Reported measurements

compound	unit cell volume (measured) [Å³]
Na2FeNiF7 (Imm2, Z = 4, diffraction)	558
BaV2CuO7 (Pnma, 44 atoms per cell, diffraction)	624
NiCO3 (calcite structure, R-3c, hexagonal axes, Z = 6, powder, 300 K, energy-dispersive XRD)	270
GdRh3B2 (CeCo3B2 type, P6/mmm, 6 atoms per cell)	79
Mo2P2O11 (Pnma, 60 atoms per cell, diffraction)	828
BiSeI (Pnma, 12 atoms per cell, 293 K, diffraction)	388
Cs2Sb3P3O13 (P-1, Z = 2, 302 K, diffraction)	720
CaMg2H24Cl6O12 (R-3, hexagonal axes, Z = 3, diffraction)	1540
SnTe (NaCl type, Fm-3m, 8 atoms per cell)	252
Mo3Os (β-W type, Pm-3n, Z = 2, at 25 at.% Os)	123
Rb2NiO2 (I4/mmm, 10 atoms per cell, diffraction structure determination)	228
AlCl3(H2O)6 (hexagonal, R-3c, hexagonal axes, 132 atoms per cell)	1440
Li2Ca (Fd-3m, Z = 8, diffraction)	695
Cs2LiVS4 (Fddd, Z = 8, X-ray diffraction)	1920
LiNbWO6 (P-421m, 18 atoms per cell, diffraction)	203
NaTl (Fd-3m, 16 atoms per cell, diffraction)	419